DFT results

As measured, unstrained Ti3O5 (C2/c) has a volume of 10.68 Å³/atom (300 K, diffraction). With PET-MAD-S 1.6 (machine-learned potential), we obtain for γ-Ti3O5 (C2/c) (-3.6% uniaxial strain along [100]) a cell volume per atom of 10.4 Å3/atom.

Calculations on Na2SrZrCl8 (P2/m, monoclinic) with r²SCAN+rVV10 yield a modulus of the strontium nuclear quadrupole coupling e²Qq/h of 77.8 MHz, a Sr NQR frequency ν_NQR (highest line) of 12.6 MHz, an EFG Vzz (Zr) of -2.22 ×10²¹ V/m², a Zr quadrupolar asymmetry parameter ηQ of 0.14, a modulus of the zirconium nuclear quadrupole coupling e²Qq/h of 9.45 MHz and a Zr NQR frequency ν_NQR (highest line) of 2.82 MHz.

With r2SCAN meta-GGA, we obtain for Y2Cu3Zn (Cm) an interband part of Im ε(ω) at a photon energy of 0.5 eV of 87, an interband part of Im ε(ω) at a photon energy of 0.75 eV of 69, an interband part of Im ε(ω) at a photon energy of 1 eV of 46, an interband part of Im ε(ω) at a photon energy of 1.25 eV of 32, an interband part of Im ε(ω) at a photon energy of 1.5 eV of 22 and an interband part of Im ε(ω) at a photon energy of 2 eV of 13.

Calculations on Sr6Mg7H26 (C2/m, monoclinic) with HSE06 hybrid DFT yield an ε_inf of 3.95, an optical index n of 1.99, a linear birefringence of 0.021, a sub-bandgap reflectance of 0.109 and a clamped-ion polarisability of 54.5 Å³ per formula unit.

Calculations on the amorphous Al0.9Ta0.1O1.6–GaN interface with r²SCAN with hybrid band edges (remark: a learned potential made the glass; this method failed a lab check: barrier for electrons) yield a conduction band offset (insulator relative to the semiconductor) of 2.46 eV.

With r²SCAN+U, we obtain for Mn2Cr(PO4)3 (C2/c, monoclinic) a modulus of the chromium nuclear quadrupole coupling e²Qq/h of 13.5 MHz and a Cr NQR frequency ν_NQR (highest line) of 7.10 MHz.

With r2SCAN meta-GGA, we obtain for Ac2O3 (P-3m1, trigonal) a net spin moment of 0.00 μB per atom.

Calculations on K2AgAuTe2 (P-6m2, hexagonal) with r²SCAN+rVV10 yield an E_f of -0.73 eV atom⁻¹.

Experiment gives Cu3VO4 (I-42m) an optical gap of 1.17 eV (roughly, at an unstated temperature, by diffuse reflectance, on a powder). Calculations on Cu3VO4 (Cm, monoclinic) with r²SCAN+U yield a calculated direct band gap of 1.71 eV.

With r2SCAN meta-GGA, we obtain for Mg2Si45B (R3, rhombohedral) (NM calculation) a crystal density of 2.11 g cm⁻³, an atomization energy per atom of 4.45 eV atom⁻¹ and a total density of states (TDOS) at EF of 0.131 per eV per atom.

With r2SCAN meta-GGA, we obtain for V3CrGa2C2 (P3m1) a calculated VBM–CBM gap of 0.00 eV.

With HSE06 + spin-orbit coupling, we obtain for hole-type charge carriers in Ga2TeSe2 (Cc, monoclinic) a thermoelectric power at 900 K and a carrier density of 1e+18 cm⁻³ of 638 μV K⁻¹, a thermoelectric power at 900 K and a carrier density of 1e+19 cm⁻³ of 441 μV K⁻¹, a thermoelectric power at 900 K and a carrier density of 1e+20 cm⁻³ of 253 μV K⁻¹ and a thermoelectric power at 900 K and a carrier density of 1e+21 cm⁻³ of 108 μV K⁻¹.